First-principles data

AgGaAl₂P₂S₂ [Pmc2₁] / HSE06 / calculated minimum vertical gap between the valence and conduction bands 2.73 eV
Ag₂AuSn₅P₆ [I-42m] / r2SCANh / calculated minimum vertical gap between the valence and conduction bands 1.13 eV / density 6.14 g/cc / E_hull (compound itself excluded from the hull) 33 meV/atom
lanthanum sesquitelluride [Pnma] / r2SCAN+rVV10 / calculated minimum vertical gap between the valence and conduction bands 0.37 eV [expt.: La2Te3 (I-43d): band gap 1.4 eV]
Ba₂YInSe₅ [Cmc2₁] / HSE06 / calculated minimum vertical gap between the valence and conduction bands 2.07 eV [expt.: band gap 2.31 eV (powder, diffuse reflectance)]
CaFe₃Ti₄O₁₂ [Im-3] / HSE06 / calculated minimum vertical gap between the valence and conduction bands 2.04 eV
Gd(SeO₃)Cl [Pnma] / r²SCAN / calculated minimum vertical gap between the valence and conduction bands 4.56 eV
Ba-122 [I4/mmm] / HSE06 / calculated minimum vertical gap between the valence and conduction bands 0.58 eV
ZrSe2I2 [C2/m] / HSE06 / calculated minimum vertical gap between the valence and conduction bands 1.94 eV / calculated electronic band gap Eg with SOC included 1.75 eV / calculated min. direct gap (incl. SOC) 1.81 eV
CsCoScF₆ [C2/m] / HSE06 / calculated minimum vertical gap between the valence and conduction bands 5.10 eV
Rb2CaCuCl5 [Cmc21] / r2SCAN+rVV10 / calculated minimum vertical gap between the valence and conduction bands 2.68 eV
CuFeIO6 [Pc] / HSE06 / calculated minimum vertical gap between the valence and conduction bands 2.75 eV / calculated electronic band gap Eg with SOC included 2.74 eV
Li₈Mn₂Pa₂O₁₁ [P1] / HSE06 / calculated minimum vertical gap between the valence and conduction bands 2.95 eV / calculated electronic band gap Eg with SOC included 2.71 eV